Computed values

| Formula | Space group | experimental value | Method | Bulk elastic modulus [GPa] |
|---|---|---|---|---|
| La2CuAl2 | C2/m | - | DFT-r2SCAN | 44 |
| MnPtCuGa | F-43m | - | DFT-r2SCAN | 156 |
| rhombohedral iridium(VI) oxide | R-3c, rhombohedral | - | DFT-r2SCAN | 131 |
| orthorhombic RuCuZnAl | Pmmm, orthorhombic | - | DFT-r2SCAN | 177 |
| cubic Zr3Al | Pm-3m, cubic | - | DFT-r2SCAN | 102 |
| monoclinic Sr3Ga2P4 | C2/c, monoclinic | - | DFT-r2SCAN | 54 |
| cubic ScNbFe4 | F-43m, cubic | - | DFT-HSE06 | 131 |
| orthorhombic BeHgZnTe3 | Imm2, orthorhombic | - | PET-OMat-S+D3(BJ) (machine-learned potential) | 49 |
| tetragonal YPd5Sn | P4/mmm, tetragonal | - | DFT-r2SCAN | 135 |
| orthorhombic Ir3Zn | Imm2, orthorhombic | - | DFT-PBEsol | 308 |
| hexagonal Zr5Al3N | P63/mcm, hexagonal | - | DFT-r2SCAN | 120 |
| trigonal germanium(IV) selenide | P-3m1, trigonal | - | r2SCAN+rVV10 | 38 |
| HfPdCu | P4/mmm | - | DFT-PBEsol | 169 |
| tetragonal MnNiRhSn | I-4m2, tetragonal | - | DFT-r2SCAN | 164 |
| La2Pd3Zn4Ga | P-4m2 | - | DFT-r2SCAN | 92 |
| tetragonal KAlTe2 | I4/mcm, tetragonal | - | r2SCAN+rVV10 | 24 |
| cubic MgNiRuGe | F-43m, cubic | - | DFT-r2SCAN | 171 |
| orthorhombic dicadmium stannate | Pbam, orthorhombic | - | DFT-r2SCAN | 156 |
| cubic HfPdZn2 | F-43m, cubic | - | DFT-PBEsol | 143 |
| triclinic Ag2AlSbS4 | P1, triclinic | - | DFT-r2SCAN | 44 |
| NiIr4 | I4/m | - | DFT-r2SCAN | 338 |
| hexagonal Ta3TeI7 | P63mc, hexagonal | - | r2SCAN+rVV10 | 29 |
| monoclinic HfTa3Pd2Si4 | Cm, monoclinic | - | DFT-PBEsol | 210 |
| Ni3Cu2Zn4 | C2/m | - | DFT-r2SCAN | 159 |
| rhombohedral Ba2AgSb | R3m, rhombohedral | - | PET-OMat-S (machine-learned potential) | 16 |
| HfGeO4 | I41/amd | HfGeO4 (I41/a): bulk modulus = 242 GPa | DFT-r2SCAN | 222 |
| tetragonal LaZnGe2Si | I4mm, tetragonal | - | DFT-PBEsol | 81 |
| hexagonal CaPd3Zn2 | P6/mmm, hexagonal | - | DFT-r2SCAN | 110 |
| alpha-trimagnesium dibismuthide | P-3m1, trigonal | bulk modulus = 38.4 GPa (resonant ultrasound spectroscopy) | PET-MAD, Reuss's bound at 300 K, on a structure that the potential relaxed and DFT didn't | 38 |
| dhcp yttrium | - | Y (hexagonal, P63/mmc): bulk modulus = 41.2 GPa | DFT-r2SCAN | 39 |
| tetragonal V5RuSi2 | P-4m2, tetragonal | - | DFT-r2SCAN | 229 |
| orthorhombic chromium(III) molybdate | - | Cr2Mo3O12 (monoclinic P2_1/a (alpha), P21/c): bulk modulus = 28.7 GPa (high-pressure synchrotron powder XRD) | r2SCAN+U | 42 |